DFT results

crystal & space group & system & theory & remark & result & measured \\
\hline
RbNaMg₂P₂ & No. 99 & - & r²SCAN+rVV10 & - & Mg–P nearest-neighbor distance 2.59 angstrom; Na–P nearest-neighbor distance 3.23 angstrom; Rb–P nearest-neighbor distance 3.37 angstrom & - \\
Zr₃Fe₃CuGe₂ & No. 189 & - & DFT (r2SCAN) & - & Fe–Cu nearest-neighbor distance 2.47 angstrom; Fe–Ge nearest-neighbor distance 2.60 angstrom; Zr–Cu nearest-neighbor distance 2.67 angstrom & - \\
Y₂TiIrSi₂ & No. 115 & - & DFT (r2SCAN) & - & cell volume per atom 19.4 A^3/atom & - \\
BaSn₂O₃ & No. 15 & indium atom occupying a tin lattice site (In_Sn), growth conditions most conducive to defect formation & r²SCAN with HSE06 band edges & - & formation energy ΔE_f with the Fermi level at the center of the bandgap 0.45 eV & - \\
Sc₂ZnB₆ & No. 166 & - & DFT (r2SCAN) & - & shear modulus 133 GPa; Young modulus 322 GPa & - \\
cerium phosphide & No. 225 & - & r²SCAN+rVV10 & - & Im ε_inter at ħω = 0.5 eV 15; Im ε_inter at ħω = 0.75 eV 6.7; Im ε_inter at ħω = 1 eV 2.7; Im ε_inter at ħω = 1.25 eV 5.0; Im ε_inter at ħω = 1.5 eV 6.3; Im ε_inter at ħω = 2 eV 8.5 & - \\
Ca₂BiF & No. 14 & tin atom occupying a bismuth lattice site (Sn_Bi), growth conditions most conducive to defect formation & r²SCAN+rVV10 with HSE06 band edges & further charges may be stable & formation energy at the VBM for charge state +1 0.81 eV; formation energy at the VBM for charge state 0 0.54 eV; formation energy at the VBM for charge state -1 1.12 eV & - \\
CoPtSi₄ & No. 166 & - & PET-OMat-S (machine-learned potential) & - & lowest zone-center optical phonon frequency (negative if imaginary) 81.60 cm^-1 & - \\
hexagonal ErGaO₃ & - & - & DFT (r2SCAN) & - & cell volume per atom 12.0 A^3/atom & - \\
Ba₂Al₂As₃ & No. 12 & - & r²SCAN+rVV10 & - & elastic stiffness constant C11 92.9 GPa; elastic stiffness constant C12 18.0 GPa; elastic stiffness constant C13 24.8 GPa; elastic stiffness constant C22 73.7 GPa; elastic stiffness constant C23 35.7 GPa; elastic stiffness constant C33 65.9 GPa & - \\
Rb₂PbO₃ & No. 36 & absolute temperature 300 K & DFT (r2SCAN) & - & wavenumber below which vibrational modes carry 50% of the heat current 39 cm^-1; wavenumber below which vibrational modes carry 90% of the heat current 379 cm^-1 & - \\
tetragonal AlInAs₂(100) [zincblende (110)]/orthorhombic BaPdS₂(110) interface & - & - & r²SCAN+rVV10 & - & work of separation per unit area 0.59 J/m²; closest atomic contact across the interface 2.43 angstrom; interface dipole potential 1.90 eV & - \\
body-centered cubic Ta(110)/tetragonal BaTiO₃(110) interface & - & - & r²SCAN+rVV10 & - & closest atomic contact across the interface 2.08 angstrom; interface dipole potential 1.32 eV & - \\
NaFe(SO₄)F·2H₂O & No. 11 & - & r²SCAN+U & - & electron density-of-states effective mass 32 m_0; effective density of states in the conduction band at room temperature 4.6e+21 per cm³; CB1–CB2 separation within the CBM spin channel 0.06 eV; density of states effective mass of holes 34 m_0; effective density of states in the valence band at room temperature 5e+21 per cm³; ΔE to next VB (same spin) 1.43 eV & - \\
KNiAsO₄·H₂O & No. 31 & - & r²SCAN+U & - & electron density-of-states effective mass 0.47 m_0; effective density of states in the conduction band at room temperature 8.1e+18 per cm³; CB1–CB2 separation within the CBM spin channel 0.42 eV; valence-band hole effective mass 7.3 m_0; density of states effective mass of holes 9.5 m_0; effective density of states in the valence band at room temperature 7.3e+20 per cm³ & - \\
IGZO & No. 10 & complex of a tungsten atom occupying an indium lattice site and a tin atom occupying an indium lattice site (W_In–Sn_In), alloy in an ordered configuration & DFT (r2SCAN) & - & E_bind for (Sn_In-W_In)³⁺ from Sn_In¹⁺ + W_In²⁺ (energy released on pairing) -0.72 eV; E_bind for (Sn_In-W_In)²⁺ from Sn_In¹⁺ + W_In¹⁺ (energy released on pairing) -0.35 eV & - \\
Ca₂SrHf₂O₇ & No. 139 & - & HSE06+BSE & - & binding energy E_b of the lowest-energy direct exciton 0.474 eV; RI at 589 nm (incl. excitons) 1.995 & - \\
MgHgS2 & R-3m & - & HSEsol & - & calculated E_g 2.42 eV & - \\
GaPaMoO₆ & No. 102 & - & DFT (r2SCAN) & - & valence-band hole effective mass within the ab plane 4.2 m_0; m_h* (∥ c) 1.6 m_0 & - \\
Sr₈Mg & No. 139 & - & DFT (r2SCAN) & - & Im ε_inter at ħω = 3 eV 2.7; Im ε_inter at ħω = 5 eV 1.3 & - \\
Ca₂NiCuGa & No. 44 & - & DFT (r2SCAN) & - & ρ × λ (worst axis) 34.6 ×10⁻¹⁶ Ω m² & - \\
CuAu₂In₂ & No. 164 & - & DFT (PBEsol) & - & calculated E_g 0.00 eV & - \\
Nb₅Bi₄ & No. 87 & - & DFT (r2SCAN) & - & E_f -0.04 eV per atom & - \\
Sc₅Os₄Ga (021) surface & No. 65 & - & DFT (r2SCAN) & - & work function Φ 3.56 eV & - \\
marcasite-type ruthenium diantimonide & - & - & r²SCAN shifted to the HSE06 gap & - & calculated absorption threshold measured from the band-gap energy 0.58 eV; direct absorption onset at α = 10 μm⁻¹ 1.27 eV; α_dir(589 nm) 19 per μm; ideal solar cell efficiency for a 0.5 μm thick absorber with direct absorption only 9.4 % & - \\
Pb2TiVO6 & I4mm & - & r²SCAN+U & - & electron density-of-states effective mass 9.7 m_0; effective density of states in the conduction band at room temperature 7.6e+20 per cm³; CB1–CB2 separation within the CBM spin channel 0.00 eV; valence-band hole effective mass 6.7 m_0; density of states effective mass of holes 9.9 m_0; effective density of states in the valence band at room temperature 7.8e+20 per cm³ & - \\
ScTiHf₂Pd₁₂ & No. 139 & - & SCAN & - & D(E) averaged from about 0.4 eV below to about 0.4 eV above E_F 0.171 states/eV per atom & - \\
TaPd9Ga2 & P4/mmm & - & BEEF-vdW & - & D(E) averaged from about 0.4 eV below to about 0.4 eV above E_F 0.456 states/eV per atom & - \\
IrTe₂/1L-GaS junction & - & - & r²SCAN+rVV10 & - & W_ad (unrelaxed) 0.253 J/m²; monolayer–substrate separation 3.46 angstrom; WF of the contact 5.11 eV; VL shift on addition of the two-dimensional layer -0.329 eV & - \\
YMg6Ag2 & P4/mmm & - & DFT (r2SCAN) & - & ρ × λ (worst axis) 14.4 ×10⁻¹⁶ Ω m² & - \\
CeZnTl & P63/mmc & - & DFT (r2SCAN) & - & ρ × λ (worst axis) 58.6 ×10⁻¹⁶ Ω m² & - \\
AlB2-type TaB2 & P6/mmm & - & DFT (PBEsol) & - & incompressibility 320 GPa & bulk modulus = 336.3 GPa (AlB2-type hexagonal, powder, equation of state from high-pressure X-ray diffraction) \\